Computed values

DFT-r2SCAN gives InPdAu₂ in P3m1, trigonal (remark: doubtful) an average Fermi velocity of 7.918 10⁵ m/s. optB88-vdW gives ZrO2 in P42/nmc a cell volume per atom of 11.6 A^3/atom. Experimentally, it has a volume of 11.16 Å³/atom (diffraction). DFT-r2SCAN gives PbSrS₂ in R-3m, rhombohedral a m_h* along the heaviest direction of 0.47 m₀, a splitting between the top two valence bands at the VBM of 0.94 eV, a minimum interband spacing to the next-higher band over near-edge electron states of 1.32 eV, a minimum splitting between the top two valence bands near the VBM of 0.84 eV, a splitting between the spin-up and spin-down conduction band minima of 0.00 eV and an abs(E_v↑ − E_v↓) of 0.00 eV. AM05 gives GaYN₂ in P-4m2, tetragonal (under 5 GPa pressure) a theoretical energy gap of 0.44 eV. DFT-r2SCAN gives MnNbB₄ in Pbam, orthorhombic an enthalpy of formation of -0.45 eV atom⁻¹. r2SCAN+rVV10 gives AuRb₂As in Cmcm, orthorhombic a static k value of 10.6. DFT-r2SCAN predicts that BiTl₂Pd₃Y₃ in Amm2, orthorhombic has an enthalpy of formation of -0.78 eV atom⁻¹. DFT-HSE06 gives PtLaLiAs₂ in P4/nmm, tetragonal a theoretical energy gap of 0.00 eV. rev-vdW-DF2 gives GeS in Pca21 a total magnetic moment per atom of 0.00 μB per atom. r2SCAN+rVV10 gives Sb₂S₃ in R-3m, rhombohedral a crystallographic density D_x of 4.63 g cm⁻³, a decomposition energy (negative if stable) of 76 meV/atom and a cohesive energy of 3.21 eV atom⁻¹. In experiments on Sb2S3 (Pnma), the cohesive energy is 3.12 eV per atom (heats of formation). In experiments on Sb2S3 (stibnite, Pnma), the density is 4.5 g/cm³ (printed as specific gravity). DFT-r2SCAN gives V₂Cu₃Li₃O₈ in Pm, monoclinic a crystallographic density D_x of 4.16 g cm⁻³ and a cohesive energy of 4.98 eV atom⁻¹. G₀W₀@r2SCAN predicts that CaLi₂Na₂P₂ in R-3m, rhombohedral (start: r²SCAN) has a lowest direct r2SCAN+G0W0 bandgap of 2.61 eV and an energy of the minimum direct gap above E_g in r²SCAN-based G₀W₀ of 0.17 eV. DFT-PBE predicts that Al3P2As in I-4m2 (remark: doubtful: it includes the strain energy of another functional's geometry) has an enthalpy of formation of -0.58 eV atom⁻¹. PBEsol+DMFT at 600 K with U = 5.7 eV gives Bi₂Mn₂MgSr₂O₂ in I4/mmm, tetragonal (u: 5.7, double counting: following, kelvin: 600) a magnetic-ion contribution to the states at the poorer edge of the DMFT gap (0 if there is no gap or a wide band sets it) of 19 %. DFT-r2SCAN gives LaNiSi in I41md a K_0 of 97 GPa. r2SCAN+rVV10 predicts that Cs₂P₄S₁₁ in C2, monoclinic has a crystallographic density D_x of 2.75 g cm⁻³, a decomposition energy (negative if stable) of 1 meV/atom and a cohesive energy of 3.50 eV atom⁻¹.